Calculated properties

With r2SCAN, we obtain for LiCe2HfS5 [Cmc21] a volume of 21.0 Å³/atom.
Experiment gives Bi2S3 (Pnma) a volume of 25.11 Å³/atom (diffraction). With r2SCAN+D3(BJ), we obtain for bismuthinite (Bi2S3) [Pnma] a volume of 25.0 Å³/atom.
With r2SCAN, we obtain for AuC2K [P42/mmc] (-2.4% biaxial strain in the (001) plane) a volume of 23.9 Å³/atom.
Calculations on S2Se2SnTa [P-3m1] with rVV10 yield a volume of 23.2 Å³/atom.
Measurements on NdBi2O4Cl (P4/mmm) find a volume of 17.16 Å³/atom (diffraction). Calculations on NdBi2O4Cl [P4/mmm] with r2SCAN yield a volume of 17.5 Å³/atom.
With MACE-MPA-0 (machine-learned potential), we obtain for Li2STe3Tl2 [C2] (-0.5% biaxial strain in the (001) plane) a volume of 31.5 Å³/atom.
Calculations on GaGe2Sb [I-42d] with r2SCAN yield a volume of 26.0 Å³/atom.
With r2SCAN+rVV10, we obtain for CuAlGeTe4 [I-4] a volume of 29.1 Å³/atom.
With r2SCAN+rVV10, we obtain for BPdTi [P-3m1] a volume of 12.0 Å³/atom.
With rVV10, we obtain for VSTe [R-3m] a volume of 22.6 Å³/atom.
Calculations on AgIr7 [P4/mmm] with r2SCAN yield a volume of 14.6 Å³/atom.
Measurements on Ba6Zn7F26 (C2/m) find a volume of 14.16 Å³/atom (diffraction). With r2SCAN, we obtain for Ba6Zn7F26 [C2/m] a volume of 14.1 Å³/atom.
With r2SCAN+U, we obtain for NaFeMo2O8 [C2/c] a volume of 14.8 Å³/atom.
Calculations on AsF5Fr2O [I4mm] (-1.6% uniaxial strain along [110]) with r2SCAN+D4 yield a volume of 21.4 Å³/atom.
With r2SCAN, we obtain for AgPt2Sr5 [I4/mcm] a volume of 32.3 Å³/atom.
Calculations on AsGa2Sb [P3m1] (1 + 1 superlattice) with PBEsol yield a volume of 25.6 Å³/atom.
Calculations on Ti(CO3)2 (titanium(IV) carbonate) [P21/c] with r2SCAN+rVV10 yield a volume of 10.8 Å³/atom.
As measured, V3Ir (Pm-3n) has a volume of 13.70 Å³/atom (diffraction). With revTPSS, we obtain for A15 V3Ir [Pm-3n] a volume of 13.3 Å³/atom.
Calculations on Ni2Pd2Si [Cmmm] (1 + 1 superlattice) with r2SCAN yield a volume of 13.3 Å³/atom.
With HSE06, we obtain for Al4IrNi2Pt [R-3m] a volume of 13.0 Å³/atom.
With PBEsol, we obtain for NaLi2BrI2 [I4/mmm] (at 4 GPa) a volume of 22.7 Å³/atom.
Calculations on Au2Cl2S [P-1] with r2SCAN+rVV10 yield a volume of 22.2 Å³/atom.
In the lab, Na2B4O7 (P-1) shows a volume of 11.34 Å³/atom (298 K, diffraction). Calculations on alpha-anhydrous borax with HSE06 yield a volume of 11.5 Å³/atom.
Calculations on BrCl3CsCu2Rb [Cm] with PET-MAD-S 1.6 (machine-learned potential) yield a volume of 28.3 Å³/atom.
Calculations on Au2CoF8 [C2/m] with r2SCAN+U+rVV10 yield a volume of 12.8 Å³/atom.
Calculations on O6TlU2 [Imma] with r2SCAN+U yield a volume of 19.7 Å³/atom.
With r2SCAN, we obtain for Ca2H5Rh [I4mm] a volume of 11.6 Å³/atom.
Calculations on NaO4Os [I41/a] with r2SCAN yield a volume of 13.6 Å³/atom.
With PBEsol, we obtain for AsSbY2 [P63/mmc] a volume of 26.4 Å³/atom.
With PET-OMat-S (machine-learned potential), we obtain for InNi2Sb [P-6m2] a volume of 17.4 Å³/atom.
Calculations on AsSr2 [R-3m] with r2SCAN+rVV10 yield a volume of 42.6 Å³/atom.
When PbO (Pbcm) at ambient pressure is measured, the volume is 19.30 Å³/atom (diffraction). With rev-vdW-DF2, we obtain for beta-PbO [Pbcm] (at 2 GPa) a volume of 18.3 Å³/atom.